Calculated properties

InAgGeSe4 (I-4), n-type carriers / r2SCAN + spin-orbit coupling / Seebeck coefficient α for a doping density of 1e+18/cm³ at 600 K: -348 μV K⁻¹ / Seebeck coefficient α for a doping density of 1e+19/cm³ at 600 K: -167 μV K⁻¹ / Seebeck coefficient α for a doping density of 1e+20/cm³ at 600 K: -56 μV K⁻¹
PtPS (P213) / r2SCAN / electronic density of states near the Fermi level (within about 0.4 eV): 0.469 states/eV per atom
Mo2RuNi (P4/mmm) / HSE06 (remark: doubtful: it includes the strain energy of another functional's geometry) / heat of formation: 0.03 eV atom⁻¹
amorphous Al0.5N0.5, N self-interstitial / HSE06 (remark: this method missed its lab check in oxides; a learned potential made the glass; often inside a band) / σ of the vertical level E − EV over sites, q = -2 → -3: 0.41 eV
D03 Mg3Y / r2SCAN / C11: 63.0 GPa / C12: 32.5 GPa / C44: 46.2 GPa
palladium monosulfide (P42/mmc) / r2SCAN / atomic volume: 18.9 Å^3/atom; vs measured: PdS (P42/m): volume = 17.07 Å³/atom (diffraction)
RbCu3S2 (C2/m) / r2SCAN (remark: without LO-TO splitting) / highest optical phonon frequency at Γ: 322 cm-1
L21 AlFeCo2, -2.4% [001] uniaxial strain / HSE06 / calculated energy band gap: 0.00 eV
Cs3Mo4O4(PO4)3 (P1) / HSE06 / largest sphere-integrated Mo moment magnitude: 1.63 μB
Cu4CdZnSn2S8 (P-42m), Li on Zn's site, in the growth that favours it most / r2SCAN with HSE06 band edges / formation energy (EF = Eg/2): 0.23 eV
cinnabar-type mercury(II) selenide / r2SCAN+D3(BJ) (remark: doubtful) / electron band mass: 0.60 m₀; vs measured: HgSe (F-43m): electron mass = 0.03 m_e (density-of-states)
ordered Cs0.5Rb0.5CaSb (P4mm) / r2SCAN / static dielectric constant κ: 10.5
GaCoZr (P-62m), dilute V impurity / r2SCAN (remark: it replaces Ga; with a chemical potential of -0.96 eV for the replaced atom) / E_sol relative to the pure solute element: 0.21 eV
Pa3ThK4O12 (Im-3m) / r2SCAN / first-neighbor distance r(Pa–O): 2.12 Å / first-neighbor distance r(Th–O): 2.28 Å / first-neighbor distance r(K–O): 3.10 Å
PuAgTlBr6 (P-31c) / HSE06 / calculated energy band gap: 1.03 eV
Pd14CuAu (Amm2) / r2SCAN / net spin moment with SOC: 4.60 μB per formula unit